When Ga$_{2}$Al$_{2}$GeO$_{8}$ (C2/m) is calculated with hybrid DFT (HSE06), the calculated least direct gap is 5.14 eV and the calculated band gap with spin-orbit coupling is 5.13 eV.
We ran hybrid DFT (HSE06) on CaBe(PO$_{4}$)F (P2$_{1}$/c) and found that its calculated least direct gap is 8.31 eV and its calculated band gap with spin-orbit coupling is 8.14 eV.
When C$_{8}$H$_{6}$CrO$_{4}$ (P$\bar{1}$) is calculated with hybrid DFT (HSE06), the calculated least direct gap is 4.14 eV and the calculated band gap with spin-orbit coupling is 4.13 eV.
We ran DFT (r2SCAN) on Li$_{2}$PO$_{3}$F (R$\bar{3}$) and found that its calculated least direct gap is 6.28 eV.
When NaMg3(HAsO4)2(AsO4) (C2/c) is calculated with hybrid DFT (HSE06), the calculated least direct gap is 5.75 eV and the calculated band gap with spin-orbit coupling is 5.69 eV.
When BaCaNiF6 (P-31c) is calculated with hybrid DFT (HSE06), the calculated least direct gap is 6.59 eV.
When titanium oxydifluoride (C222$_{1}$) is calculated with hybrid DFT (HSE06), the calculated least direct gap is 5.04 eV and the calculated band gap with spin-orbit coupling is 5.04 eV. Experiment gives TiOF2 (cubic, Pm-3m) a band gap of 2.97 eV (powder, UV-Vis diffuse reflectance).
When PbZnO$_{2}$ (Ima2) is calculated with hybrid DFT (HSE06), the calculated least direct gap is 3.46 eV, the density is 8.07 g/cm³ and the energy above competing phases is 64 meV/atom.
We ran hybrid DFT (HSE06) on NaMo3Tc3Te6Se2 (R3) and found that its calculated least direct gap is 1.40 eV.
When Cr$_{4}$O$_{2}$SeS (Pm) is calculated with hybrid DFT (HSE06), the calculated least direct gap is 2.10 eV.
When La(BH4)3 (Fm-3c) is calculated with DFT (r2SCAN), the calculated least direct gap is 5.33 eV.
We ran hybrid DFT (HSE06) on Ba$_{2}$FeWO$_{6}$ (Immm) and found that its calculated least direct gap is 1.94 eV and its calculated band gap with spin-orbit coupling is 1.92 eV.
We ran hybrid DFT (HSE06) on BaPbF4 (P4/mmm) and found that its calculated least direct gap is 6.39 eV, its calculated band gap with spin-orbit coupling is 4.99 eV and its calculated least direct gap with spin-orbit coupling is 6.06 eV.
We ran hybrid DFT (HSE06) on KMgAlAs$_{2}$ (P2$_{1}$/c) and found that its calculated least direct gap is 2.25 eV, its density is 3.13 g/cm³ and its energy above competing phases is -36 meV/atom.
We ran hybrid DFT (HSE06) on Sr$_{2}$Cu$_{2}$ZrS$_{5}$ (C2/m) and found that its calculated least direct gap is 1.14 eV and its calculated band gap with spin-orbit coupling is 0.91 eV.
We ran DFT (r2SCAN) on rhombohedral gallium trifluoride and found that its calculated least direct gap is 6.24 eV. Experimentally, it has a band gap of 9.8 eV.
When RbNa$_{2}$Fe$_{3}$(P$_{2}$O$_{7}$)$_{2}$Cl (C2/c) is calculated with hybrid DFT (HSE06), the calculated least direct gap is 4.20 eV.
We ran r2SCAN+U on AuCrO$_{4}$ (P2$_{1}$/m) and found that its calculated least direct gap is 0.21 eV and its calculated band gap with spin-orbit coupling is 0.18 eV.
When SrCd$_{2}$Sb$_{2}$ (P$\bar{3}$m1) (on the r2SCAN+rVV10 structure) is calculated with evGW0, the calculated least direct gap is 0.76 eV.
When Sb2O(SO4)2 (C2/c) is calculated with hybrid DFT (HSE06), the calculated least direct gap is 4.62 eV and the calculated band gap with spin-orbit coupling is 4.53 eV.
We ran hybrid DFT (HSE06) on C$_{15}$H$_{10}$F$_{6}$S$_{2}$ (P$\bar{1}$) and found that its calculated least direct gap is 3.67 eV and its calculated band gap with spin-orbit coupling is 3.67 eV.
We ran hybrid DFT (HSE06) on Na$_{2}$LiMnCl$_{6}$ (P1) and found that its calculated least direct gap is 1.93 eV.
When GdAlO3 (R-3c) is calculated with hybrid DFT (HSE06), the calculated least direct gap is 6.57 eV. In experiments on GdAlO3 (Pnma), the optical gap is 7.08 eV (host exciton energy).
When K$_{3}$BiPu$_{2}$Te$_{6}$ (C2/m) is calculated with hybrid DFT (HSE06), the calculated least direct gap is 2.10 eV.